Simulation summary

BaPtBi [P6$_3$/mmc, No. 194] by r2SCAN+rVV10 → volume 31 Å³ per atom
fergusonite lutetium tantalate [C2/c, No. 15] by PBE → volume 12 Å³ per atom; vs experiment: LuTaO4 (P2/c): volume 11.92 Å³/atom (diffraction)
AgPb3BiTe5 [Cm], temperature: 600 by PET-OMAD, anharmonic (SCPH), on a structure that the potential relaxed and DFT didn't → lowest static frequency in the superlattice at 600 K by SCPH in a learned potential -26 cm⁻¹, static frequency of the softest mode that doubles the cell at 600 K by SCPH in a learned potential -26 cm⁻¹, static frequency of the lowest optical mode at Γ at 600 K by SCPH in a learned potential -26 cm⁻¹, static frequency of the lowest optical mode at Γ, if it's polar, at 600 K by SCPH in a learned potential -26 cm⁻¹, anharmonicity σ at 600 K by SCPH in a learned potential 0.56, volume at 600 K by SCPH in a learned potential 32.44 Å³ per atom
wurtzite MgS [P63mc] by r2SCAN+rVV10 → density 2.08 g/cm³, energy above competing phases 49 meV/atom, cohesive energy 4.10 eV/atom; vs experiment: MgS (Fm-3m): cohesive energy 185 kcal/mol (six-coordinate structure); MgS (cubic, Fm-3m): density 2.68 g/cm³ (298 K)
NiFe2O4 [P-1] by r2SCAN+U → density 5.33 g/cm³; vs experiment: NiFe2O4 (spinel, Fd-3m): density 5.38 g/cm³ (X-ray density)
zinc telluride (ZnTe) [F-43m, No. 216], under biaxial strain of +0.8% in the (001) plane by Stillinger-Weber (force field) (remark: without LO-TO splitting) → highest zone-center phonon 279 cm⁻¹; vs experiment: unstrained ZnTe (zinc blende, F-43m): highest zone-centre phonon 177 cm⁻¹ (single crystal, 300 K, off-resonance Raman)
BaSrNH [R3m, No. 160] by r2SCANh → volume 22 Å³ per atom
2H-WSSe, 2D sheet, 1 layer thick by PET-OMAD-S+D3(BJ) (machine-learned potential) → cleavage energy 0.9 J/m²
ZrWMo$_2$Si$_4$ [Pmm2, No. 25], substitutional tantalum impurity at the tungsten site (TaW), site fraction 1/4 by optB88-vdW → density of states within about 0.4 eV of the Fermi level 0.526 states/eV per atom
CaMgTl2 [Fm-3m] by r²SCAN → formation energy -0.3 eV per atom
Na$_{13}$Zn$_4$As$_3$ [R3m, No. 160] by PBE → volume 25 Å³ per atom
Cs4CuAgP2 [C2/m] by r²SCAN → formation energy -0.4 eV per atom
BeTe [F-43m], +1% uniaxial strain along [111] by PBEsol → Poisson's ratio (Hill average) 0.220, longitudinal speed of sound in a polycrystal 4.724 km/s, transverse speed of sound in a polycrystal 2.831 km/s, elastic Debye temperature 331.8 K
VNiF [R3m] by PET-OMAD-S (machine-learned potential) → lowest optical phonon at the zone centre (negative if imaginary) 135.5 cm⁻¹
K$_2$PoF$_6$ [P-31m, No. 162] by PBEsol → magnetic moment 0.0 μB per atom
YTiB4 [P6/mmm] by r²SCAN → phonon-limited resistivity at 300 K 8 μΩ cm